DFT results

According to B3LYP, Sr3Ga3TaSi2O14 (space group P321) has a cell parameter a of 8.413 Å and a lattice parameter c of 5.113 Å. In experiments on it, a = 8.293, c = 5.078 Å (diffraction).

At the r2SCAN level, tetragonal Cr₂B (+1% uniaxial strain along [001]) shows a cell parameter a of 5.092 Å, a lattice parameter c of 4.280 Å, a theoretical density of 6.872 g/cc, a nearest-neighbor distance averaged over all atoms of 2.167 Å, a shortest B–neighbor distance in the first coordination shell of 2.140 Å and a d_max from B to its first coordination shell of 2.181 Å. Measurements on unstrained Cr2B (CuAl2 type, I4/mcm) find a = 5.18, c = 4.316 Å and a density of 6.53 g/cm³ (theoretical (X-ray) density).

At the r2SCAN level, cubic Laves phase GdRh₂ shows a cell parameter a of 7.523 Å. Measurements on GdRh2 (Fd-3m) find a = 7.525 Å (MgCu2 type).

At the r2SCAN+D4 level, alpha-SnO (space group P4/nmm) shows a cell parameter a of 3.799 Å and a lattice parameter c of 4.813 Å. In experiments on it, a = 3.799, c = 4.841 Å (diffraction).

At the HSE06 level, Ba₂AgSbO₆ (space group I4/m, no. 87) (+1.2% uniaxial strain along [001]) shows a cell parameter a of 5.568 Å, a lattice parameter c of 9.416 Å, a theoretical density of 6.830 g/cc, a nearest-neighbor distance averaged over all atoms of 2.143 Å, a shortest Ag–neighbor distance in the first coordination shell of 2.001 Å and a d_max from Ag to its first coordination shell of 2.001 Å.

According to r2SCAN+D3(BJ), BiAsSe (space group C2/m, no. 12) (at 2 GPa) has a cell parameter a of 5.666 Å, a cell parameter along the b axis of 5.619 Å, a lattice parameter c of 9.898 Å, a theoretical density of 7.650 g/cc, a nearest-neighbor distance averaged over all atoms of 2.686 Å and a shortest As–neighbor distance in the first coordination shell of 2.454 Å.

At the r2SCAN level, Au₂In₂Sb (space group P3m1, no. 156) (at 1 GPa) shows a cell parameter a of 4.442 Å, a lattice parameter c of 7.067 Å, a theoretical density of 10.25 g/cc, a nearest-neighbor distance averaged over all atoms of 2.823 Å, a shortest Au–neighbor distance in the first coordination shell of 2.729 Å and a d_max from Au to its first coordination shell of 2.933 Å.

According to r2SCAN, MgCd2ZnTe4 (space group R3m) (-2.25% biaxial strain in the (0001) plane) has a cell parameter a of 4.435 Å, a lattice parameter c of 90.83 Å, a theoretical density of 5.311 g/cc, a nearest-neighbor distance averaged over all atoms of 2.735 Å, a shortest Cd–neighbor distance in the first coordination shell of 2.787 Å and a d_max from Cd to its first coordination shell of 2.824 Å.

According to r2SCAN, phosphorus replacing selenium (P_Se) in Ag₅Se (space group P-62m, no. 189) (1 in 6) has a cell parameter a of 5.106 Å, a lattice parameter c of 4.750 Å, a ⟨d⟩ from the doped site to its 12 NNs of 2.897 Å and a change in cell volume per atom of -1.081 %.

At the r2SCAN level, MnV₂ (space group I4₁/amd, no. 141) (remark: doubtful) shows a cell parameter a of 4.887 Å, a lattice parameter c of 6.916 Å, a theoretical density of 6.308 g/cc, a nearest-neighbor distance averaged over all atoms of 2.584 Å and an avg. distance from Mn to its 16 NNs of 2.898 Å.

At the r2SCAN+rVV10 level, Heusler LiPd₂Ge shows a cell parameter a of 6.001 Å. As measured, LiPd2Ge (Fm-3m) has a = 6.008 Å (Heusler L21, 300 K, powder XRD).

According to r2SCAN, V₂Pt₃Zn (space group P4/mmm, no. 123) (-1.5% uniaxial strain along [001]) has a cell parameter a of 2.741 Å, a lattice parameter c of 11.17 Å, a theoretical density of 14.90 g/cc, a nearest-neighbor distance averaged over all atoms of 2.672 Å, a shortest Pt–neighbor distance in the first coordination shell of 2.657 Å and a d_max from Pt to its first coordination shell of 2.741 Å.